Calculated properties

We ran DFT (PBEsol) on zinc-blende SiGe (space group F-43m) and found that its cell volume per atom is 21.5 Å³ per atom.
When tetragonal ordered Mg0.5Cd0.5Te (space group P-4m2) is calculated with DFT (PBEsol), the cell volume per atom is 33.8 Å³ per atom.
Experimentally, ZrN (Fm-3m) at ambient pressure has a volume of 11.99 Å³/atom (diffraction). When cubic ZrN (at 2.5 GPa) is calculated with DFT (PBEsol), the cell volume per atom is 11.7 Å³ per atom.
We ran DFT (PBEsol) on In2AlN3 (space group P3m1) and found that its cell volume per atom is 13.7 Å³ per atom.
Experiment gives unstrained Sc (P63/mmc) a volume of 24.81 Å³/atom (diffraction). We ran DFT (PBEsol) on α-Sc (-1.5% [0001] uniaxial strain) and found that its cell volume per atom is 23.4 Å³ per atom.
We ran DFT (PBEsol) on zinc-blende BeTe (at 1 GPa) and found that its cell volume per atom is 21.7 Å³ per atom.
In experiments on Rb2Se5 (P212121), the volume is 32.22 Å³/atom (diffraction). When monoclinic Rb2Se5 (space group C2/m) is calculated with r²SCAN+rVV10, the cell volume per atom is 30.4 Å³ per atom.
In the lab, ZrNiSn (F-43m) shows a volume of 18.91 Å³/atom (diffraction). When half-Heusler ZrNiSn is calculated with DFT (r2SCAN), the cell volume per atom is 19.1 Å³ per atom.
When monoclinic ZrGeSi4N8 (space group Pm) ((001) biaxial strain, ε = -2.4%) is calculated with MACE-MPA-0 (machine-learned potential), the cell volume per atom is 11.6 Å³ per atom.
We ran DFT (r2SCAN) on CuFe3S5 (space group P21) and found that its cell volume per atom is 20.0 Å³ per atom.
When PbZr3Se4 (space group P-6m2) is calculated with DFT (PBEsol), the cell volume per atom is 22.6 Å³ per atom.
In the lab, SrZnF4 (I41/a) shows a volume of 14.42 Å³/atom (diffraction). We ran r²SCAN0 on SrZnF4 (space group I41/a) and found that its cell volume per atom is 14.2 Å³ per atom.
In the lab, PbF2 (Fm-3m) shows a volume of 17.46 Å³/atom (diffraction). We ran DFT (r2SCAN) on orthorhombic PbF2 (space group Amm2) and found that its cell volume per atom is 15.8 Å³ per atom.
When cubic Rb2NaGdCl6 (space group Fm-3m) is calculated with r²SCAN+rVV10, the cell volume per atom is 29.8 Å³ per atom.
We ran DFT (r2SCAN) on Tc4Al11 (space group P-1) and found that its cell volume per atom is 14.5 Å³ per atom.
In the lab, Au (Fm-3m) shows a volume of 16.88 Å³/atom (293 K, diffraction). When Au (space group Fm-3m) is calculated with DFT (r2SCAN), the cell volume per atom is 17.6 Å³ per atom.